(1 0 0) Cd$_4$STe$_3$ surface in Pmm2, Cd$_2$TeS termination above Cd$_2$Te$_2$, from the bulk band edges by r²SCAN+rVV10 → conduction band minimum below the vacuum level 4.51 eV
PdSi$_2$Zr$_2$ in Immm by r²SCAN → volume 17.0 Å³/atom
LaSSb in P4/nmm by r²SCAN+rVV10 → CIELAB lightness 67, a* coordinate in CIELAB color space -1, color parameter b* 9, C*$_{ab}$ 9
TiOCl in Pmmn, sheet, 2 layers by LDA → density of states within about 0.2 eV of the Fermi energy 0.526 states/eV per atom
C$_{22}$H$_{14}$Br$_2$N$_2$ in Pnc2 by r²SCAN+rVV10 → ΔE$_{hull}$ 289 meV per atom, cohesive energy of the solid 5.31 eV atom⁻¹, crystal density 1.76 g/cc
Cu2HgGeTe3Se in Cm, (001) surface by r²SCAN+rVV10 → surface formation energy 0.45 J m⁻²
melt-quenched amorphous hafnium aluminum oxide (Hf$_{0.63}$Al$_{0.37}$O$_{1.815}$) by r²SCAN+rVV10 (remark: a learned potential made the glass; this method failed its lab check; its conductivities tend to be low) → Allen–Feldman thermal conductivity κ$_{AF}$ at 300 K 0.867 W/(m·K), thermal diffusivity α at 300 K 0.339 mm²/s
cubic perovskite BaFeO$_3$, uniaxial strain ε = +1.2% along [001] by PBEsol → net magnetization 0.70 Bohr magnetons per atom [experimental value: unstrained BaFeO3 (cubic perovskite, Pm-3m): saturation moment per atom = 0.7 μB (powder, in a saturating field, magnetisation)]
CaInIr in Pnma by r²SCAN → volume 21.8 Å³/atom
Ga$_6$Mn in P2$_1$/m by r²SCAN → Fermi-level DOS projected onto Mn 3d orbitals (per eV per Mn atom) 0.78, Fermi-level DOS projected onto Ga 4s orbitals (per eV per Ga atom) 0.052, Fermi-level DOS projected onto Ga 4p orbitals (per eV per Ga atom) 0.25
AlInSe$_3$TeZn in P1, hole carriers by HSE06 + SOC → highest power factor normalised by the relaxation time at 300 K with a Seebeck coefficient of magnitude no less than 100 microvolts per K 6.8 ×10¹⁰ W/(m K² s)
stillwellite-type barium borophosphate, point defect F$_{O}$, 6c site (0.14, 0.57, 0.7), most favorable growth conditions for this defect by r²SCAN with HSE06 band edges (remark: further charges may be stable) → defect formation energy at mid-gap 1.42 eV
BaGe$_2$In$_2$ in P$\bar{3}$m1 by r²SCAN → reflectivity for light of wavelength 450 nm 55 %, reflectivity for light of wavelength 550 nm 48 %, reflectivity for light of wavelength 633 nm 46 %, reflectivity for light of wavelength 650 nm 46 %
Li$_2$S$_4$ScY in P2/m by LMBJ (remark: doubtful) → electron effective mass 0.63 m₀
I4mm Pb2ZrTiO6(110) [perovskite (100)] on P21/c As2Se3(010) by r²SCAN+rVV10 with HSE06 band edges → valence band offset of Pb$_2$ZrTiO$_6$ with respect to As$_2$Se$_3$ 0.05 eV
PtY$_4$Zn in F$\bar{4}$3m by r²SCAN → CIELAB lightness 80, a* coordinate in CIELAB color space -2, color parameter b* -4, C*$_{ab}$ 4
Mg$_3$Si$_2$Zn in Pn$\bar{3}$m by PET-OMat-S (machine-learned potential) → bulk modulus K 58 GPa
C$_4$Hf$_5$Ta in C2/m by r²SCAN → enthalpy of formation -0.82 eV atom⁻¹
α-cesium perrhenate in I4$_1$/amd by r²SCAN → dE_g/dP -18.5 meV/GPa, calculated dE_g/d ln V 0.34 eV, calculated change in the smallest direct energy gap per unit volumetric strain 0.34 eV, modulus of hydrostatic compression 18.3 GPa
LaNaO$_4$Ti in P4/nmm by r²SCAN → F$_{vib}$(50 K) 57 meV per atom, F$_{vib}$(100 K) 55 meV per atom, F$_{vib}$(200 K) 44 meV per atom, F$_{vib}$(298 K) 23 meV per atom, F$_{vib}$(600 K) -76 meV per atom, F$_{vib}$(1000 K) -264 meV per atom
CsErS$_4$Si in P2$_1$2$_1$2$_1$ by r²SCAN+rVV10 → frequency of the highest phonon mode 589 cm-1, maximum longitudinal phonon frequency at the Gamma point 589 cm-1, average phonon wavenumber 221 cm-1, Debye temperature from the mean lattice vibrational frequency 425 K, widest gap in the phonon density of states 94 cm-1, zero-point vibrational energy (ZPVE) 41.2 meV per atom
Cu$_6$Mg$_{12}$Pd in Im$\bar{3}$ by r²SCAN → electric field gradient asymmetry η at the copper nucleus 0.54, absolute value of the nuclear quadrupole coupling constant of copper 8.46 MHz, highest Cu NQR frequency 4.43 MHz
Li$_2$Mo$_2$O$_{10}$Pu in P$\bar{1}$ by r²SCAN+U → enthalpy of formation -2.27 eV atom⁻¹
Cu$_3$Rh$_2$Zn$_3$ in Pmmm by r²SCAN → average Bader charge of Rh -0.54 e, average Bader charge of Cu 0.02 e, average Bader charge of Zn 0.34 e